Crystal	Symmetry	Case	Method	Remark	Result	experiment
monoclinic VLiO2	C2/m	-	r²SCAN	-	maximum atomic magnetic moment μ_max 1.41 μB; saturation magnetization 0.00 T	-
orthorhombic CoScAs	Pnma	-	PBE	-	volume 15.1 Å3/atom	-
CaFe2O4-type strontium indate	-	-	r²SCAN	-	density ρ 6.81 g/cm^3; energy relative to competing phases -65 meV per atom; cohesive energy per atom 4.81 eV/atom	-
LaMg3	Fm-3m	(110) surface	r2SCAN+rVV10	-	work function 3.65 eV	-
trigonal zinc hydroxide (Zn(OH)2)	P-3m1	-	r2SCAN+rVV10	-	density ρ 4.18 g/cm^3; energy relative to competing phases 17 meV per atom; cohesive energy per atom 3.70 eV/atom	density 4 g/cm³ (CdI2 type (C6), high-pressure form, powder, synthesised above 120 kbar at 400 C)
tetragonal HgMg2Ca2	I4/mmm	-	r2SCAN, for the best-conducting or the mean polarisation	-	energy of the lowest-lying plasmon mode for the most conducting or the mean polarization 8.56 eV	-
hexagonal Al6Cu2Pd	P-62m	-	r2SCAN, for the best-conducting or the mean polarisation	-	energy of the lowest-lying plasmon mode for the most conducting or the mean polarization 16.73 eV	-
K5Hg3	P63/mcm	-	r2SCAN+rVV10	-	total magnetic moment per atom 0.00 μ_B/atom	-
orthorhombic Ac2Br5Cl	Amm2	-	r²SCAN	-	r2SCAN-calculated ε_inf 3.77	-
monoclinic CuPO4	C2/c	-	r2SCAN+rVV10	-	ΔEf -1.62 eV/atom	-
tetragonal ZnCuBaP2	I-4m2	-	PBEsol	-	total magnetic moment per atom 0.00 μ_B/atom	-
rock-salt ThGe	-	-	r²SCAN	-	r2SCAN plasma frequency 1.54 eV; Ziman resistivity ρe-ph at T = 77 K (r²SCAN) 6.05 μΩ-cm; phonon-limited temperature coefficient of resistivity α (r2SCAN, 300 K) 0.36 % per K; Drude relaxation time at 300 K (r2SCAN) 55.7 fs; ρ_max/ρ_min over crystal directions in r2SCAN 1; phonon-limited resistivity at 300 K along the most conductive direction (r2SCAN) 37.26 μΩ-cm	-
LiMnRuBr6	P312	-	r2SCAN+U+rVV10	-	ΔEf -0.90 eV/atom	-
huntite-type thulium aluminum borate	-	-	r²SCAN	-	volume 8.9 Å3/atom	volume 8.96 Å³/atom (293 K, diffraction)
trigonal GaInN2	P3m1	constrained to the InAlN2 lattice	PET-OMAD-S (machine-learned potential)	without LO-TO splitting	highest-frequency Γ mode without LO–TO splitting 676 cm^-1	-
monoclinic TiHf3S8	P2/m	freestanding sheet, N = 2 layers	r2SCAN+D3(BJ)	-	cleaving energy 0.37 J/m2	-
A-neodymium(III) oxide	-	-	r²SCAN	4f levels left out	theoretical band gap 4.25 eV	band gap 4.6 eV
beta-InSe	P63/mmc	Sb substituting for Se, 1 in 16	PBEsol+D3(BJ)	doubtful: the moment doesn't fit the electron count, so bands are partly filled on this k-mesh	M_tot per cell 0.572 μB; maximum local spin moment 0.054 μB	-
trigonal sodium lutetium fluoride (NaLuF4)	P3	-	HSE06	-	theoretical band gap 9.55 eV	-
tetragonal Cu4K3F12	P4/mmm	-	r²SCAN	-	density ρ 4.04 g/cm^3; cohesive energy per atom 3.74 eV/atom; density of states at the Fermi energy 0.15 per eV per atom	-
antifluorite lithium selenide	-	P = 3 GPa	PBEsol	-	lattice parameter a 5.795 Å; density ρ 3.169 g/cm^3; mean NN distance 2.509 Å; minimum first-shell distance around Li 2.509 Å; longest Li bond length in the first coordination shell 2.509 Å; dilatation ΔV/V -7.062 %	Li2Se (Fm-3m) at ambient pressure: density 2.91 g/cm³; Li2Se (cF12, Fm-3m) at ambient pressure: a = 6.01 Å
RbLi3O2	C2/m	-	r²SCAN	-	density ρ 3.21 g/cm^3; energy relative to competing phases 49 meV per atom; cohesive energy per atom 3.56 eV/atom	-
cubic AlCu2Mo	F-43m	-	PBE	-	volume 13.8 Å3/atom	-
RbFeSe2	C2/c	-	r2SCAN+rVV10	-	density ρ 4.28 g/cm^3; energy relative to competing phases -57 meV per atom; cohesive energy per atom 3.72 eV/atom	-
TiPd8	I4/mmm	-	r²SCAN	-	ΔEf -0.36 eV/atom	-
rhombohedral NbScMg2O6	R3	-	PBEsol, an upper bound	-	potential well depth ΔE of the polar state 45.8 meV per atom	-
CsYZnSe3	Cmcm	-	r2SCAN+rVV10	without LO-TO splitting	highest-frequency Γ mode without LO–TO splitting 240 cm^-1	-
zinc-blende beryllium telluride	-	P = 4 GPa	PET-OMAD-S (machine-learned potential)	-	polycrystalline longitudinal sound velocity 4.859 km s⁻¹; polycrystalline shear wave velocity 2.736 km s⁻¹; Debye temperature ΘD from the average sound velocity 329.3 K	-
rock-salt strontium telluride	Fm-3m	P = 2 GPa	PET-MAD-S 1.6 (machine-learned potential)	-	mean phonon thermal conductivity κph at a temperature of 300 K 12.78 W/m-K; mean κ_lat of the monoisotopic crystal at T = 300 K 13.20 W/m-K	-
rhombohedral ZnLi4Si2	R-3m	-	r2SCAN+rVV10	-	ΔEf -0.27 eV/atom	-
tetragonal FeSb2O4	P42/mbc	-	r²SCAN	-	total magnetic moment per atom 0.00 μ_B/atom	-
LiMg3Pt2	Pn-3m	-	r2SCAN+rVV10	-	total magnetic moment per atom 0.00 μ_B/atom	-